{"compound": "Hf3GeO", "space_group": "No. 63", "system": "-2.4% uniaxial strain along [100]", "method": "r2SCAN", "a-axis length [angstrom]": 3.384, "unit cell dimension b [angstrom]": 11.10, "c-axis length [angstrom]": 8.455, "theoretical density [g/cm^3]": 13.06, "mean nearest-neighbor separation [angstrom]": 2.353, "distance from germanium to the closest atom in its first coordination shell [angstrom]": 2.684}
{"compound": "Mo2CrMn3", "space_group": "R-3m", "system": "V substituting for Cr, 1 in 4", "method": "r2SCAN", "a-axis length [angstrom]": 4.751, "c-axis length [angstrom]": 11.41, "mean dopant–neighbour distance over the 6 closest atoms [angstrom]": 2.367, "per-atom volume change ΔV/V_0 [%]": 0.579}
{"compound": "zinc-blende GaSb", "space_group": "F-43m", "experimental value": "a = 6.094 Å (cubic, 298 K)", "method": "PBE", "a-axis length [angstrom]": 6.213}
{"compound": "Lu2O2S", "space_group": "P-3m1", "experimental value": "a = 3.709, c = 6.486 Å (La2O3 type)", "method": "HSE06", "a-axis length [angstrom]": 3.711, "c-axis length [angstrom]": 6.496}
{"compound": "MoCo4Cu", "space_group": "No. 97", "method": "r2SCAN", "a-axis length [angstrom]": 5.569, "c-axis length [angstrom]": 4.851, "theoretical density [g/cm^3]": 8.724, "mean nearest-neighbor separation [angstrom]": 2.291}
{"compound": "Bi3SbS3", "space_group": "No. 11", "system": "+1% biaxial strain in the (100) plane", "method": "r2SCAN", "a-axis length [angstrom]": 8.794, "unit cell dimension b [angstrom]": 4.202, "c-axis length [angstrom]": 12.12, "theoretical density [g/cm^3]": 6.277, "mean nearest-neighbor separation [angstrom]": 2.714, "distance from antimony to the closest atom in its first coordination shell [angstrom]": 2.962}
{"compound": "β-zinc molybdate", "experimental value": "a = 4.699, b = 5.749, c = 4.904 Å (powder X-ray diffraction, on the paper's own axes); ZnMoO4 (P-1): density 4.34 g/cm³", "method": "r2SCAN", "a-axis length [angstrom]": 4.685, "unit cell dimension b [angstrom]": 5.742, "c-axis length [angstrom]": 4.879, "theoretical density [g/cm^3]": 5.701, "mean nearest-neighbor separation [angstrom]": 1.854, "conventional-cell β [deg]": 90.14}
{"compound": "Co3CuAl2", "space_group": "No. 99", "system": "+1.5% biaxial strain in the (001) plane", "method": "PBEsol", "a-axis length [angstrom]": 2.833, "c-axis length [angstrom]": 8.567, "theoretical density [g/cm^3]": 7.108, "mean nearest-neighbor separation [angstrom]": 2.433, "distance from copper to the closest atom in its first coordination shell [angstrom]": 2.477, "distance from copper to the furthest atom in its first coordination sphere [angstrom]": 2.940}
{"compound": "CdHfN2", "space_group": "No. 166", "system": "-0.8% biaxial strain in the (0001) plane", "method": "r2SCAN", "a-axis length [angstrom]": 3.259, "c-axis length [angstrom]": 16.35, "theoretical density [g/cm^3]": 10.56, "mean nearest-neighbor separation [angstrom]": 2.268, "distance from cadmium to the closest atom in its first coordination shell [angstrom]": 2.454, "distance from cadmium to the furthest atom in its first coordination sphere [angstrom]": 2.454}
{"compound": "Ca3Ni8In", "space_group": "R3m", "method": "r2SCAN", "a-axis length [angstrom]": 4.973, "c-axis length [angstrom]": 24.47}
{"compound": "Zn3As2", "space_group": "P42/nmc", "experimental value": "a = 8.32, c = 11.76 Å (Zn3P2 type)", "method": "r2SCAN", "a-axis length [angstrom]": 8.316, "c-axis length [angstrom]": 11.736}
{"compound": "Al5Ga2P6As", "space_group": "No. 160", "system": "at 3 GPa", "method": "HSE06", "a-axis length [angstrom]": 3.845, "c-axis length [angstrom]": 65.92, "theoretical density [g/cm^3]": 3.158, "mean nearest-neighbor separation [angstrom]": 2.347, "distance from arsenic to the closest atom in its first coordination shell [angstrom]": 2.385, "distance from arsenic to the furthest atom in its first coordination sphere [angstrom]": 2.423}
{"compound": "Ca2PtNi3", "space_group": "No. 166", "method": "r2SCAN", "a-axis length [angstrom]": 5.073, "c-axis length [angstrom]": 12.85, "theoretical density [g/cm^3]": 7.851, "mean nearest-neighbor separation [angstrom]": 2.695}
{"compound": "RuBi2O6", "space_group": "No. 12", "system": "Sn_Bi (8-fold site), 1 in 8", "method": "r2SCAN", "a-axis length [angstrom]": 15.73, "unit cell dimension b [angstrom]": 3.728, "c-axis length [angstrom]": 7.991, "mean dopant–neighbour distance over the 8 closest atoms [angstrom]": 2.278, "per-atom volume change ΔV/V_0 [%]": -2.676}
{"compound": "CdHg4Se2Te3", "space_group": "No. 22", "system": "Sb_Te (next to 4 Hg), 1 in 9", "method": "r2SCAN", "a-axis length [angstrom]": 6.397, "unit cell dimension b [angstrom]": 6.403, "c-axis length [angstrom]": 32.16, "mean dopant–neighbour distance over the 4 closest atoms [angstrom]": 2.727, "per-atom volume change ΔV/V_0 [%]": -0.250}
{"compound": "Mg3HgSe4", "space_group": "No. 31", "system": "Zn_Hg, 1 in 4", "method": "HSE06", "a-axis length [angstrom]": 8.468, "unit cell dimension b [angstrom]": 7.335, "c-axis length [angstrom]": 6.882, "mean dopant–neighbour distance over the 4 closest atoms [angstrom]": 2.499, "per-atom volume change ΔV/V_0 [%]": -1.441}
{"compound": "ZrNbW2N4", "space_group": "No. 187", "method": "r2SCAN", "a-axis length [angstrom]": 2.943, "c-axis length [angstrom]": 11.39, "theoretical density [g/cm^3]": 11.82, "mean nearest-neighbor separation [angstrom]": 2.176, "minimum interatomic distance [angstrom]": 2.117}
{"compound": "fluorite-type AuIn2", "experimental value": "a = 6.51 Å (CaF2 type)", "method": "LDA", "a-axis length [angstrom]": 6.466}
{"compound": "SnPt2Se6", "space_group": "No. 164", "method": "r²SCAN+D3(BJ)", "a-axis length [angstrom]": 3.756, "c-axis length [angstrom]": 16.79, "theoretical density [g/cm^3]": 7.959, "mean nearest-neighbor separation [angstrom]": 2.576, "distance from selenium to the closest atom in its first coordination shell [angstrom]": 2.515, "distance from selenium to the furthest atom in its first coordination sphere [angstrom]": 2.694}
{"compound": "Mn2Fe4CoNi5", "space_group": "No. 25", "system": "+0.5% uniaxial strain along [010]", "method": "PBEsol", "a-axis length [angstrom]": 2.444, "unit cell dimension b [angstrom]": 3.534, "c-axis length [angstrom]": 14.70, "theoretical density [g/cm^3]": 8.966, "mean nearest-neighbor separation [angstrom]": 2.425, "distance from cobalt to the closest atom in its first coordination shell [angstrom]": 2.393}
{"compound": "RuRh3", "space_group": "Cmmm", "method": "r2SCAN", "a-axis length [angstrom]": 5.366, "unit cell dimension b [angstrom]": 7.610, "c-axis length [angstrom]": 2.675, "theoretical density [g/cm^3]": 12.46, "mean nearest-neighbor separation [angstrom]": 2.675}
{"compound": "Ta2W3N5", "space_group": "No. 187", "method": "r2SCAN", "a-axis length [angstrom]": 2.893, "c-axis length [angstrom]": 14.36, "theoretical density [g/cm^3]": 15.68, "mean nearest-neighbor separation [angstrom]": 2.197}
{"compound": "sodium thioantimonate", "space_group": "No. 217", "experimental value": "a = 7.191 Å (cubic)", "method": "HSE06", "a-axis length [angstrom]": 7.201, "theoretical density [g/cm^3]": 2.837, "mean nearest-neighbor separation [angstrom]": 2.566}
{"compound": "Fe4Ni2AlGa", "space_group": "No. 115", "method": "r2SCAN", "a-axis length [angstrom]": 4.037, "c-axis length [angstrom]": 5.722, "theoretical density [g/cm^3]": 7.791, "mean nearest-neighbor separation [angstrom]": 2.471}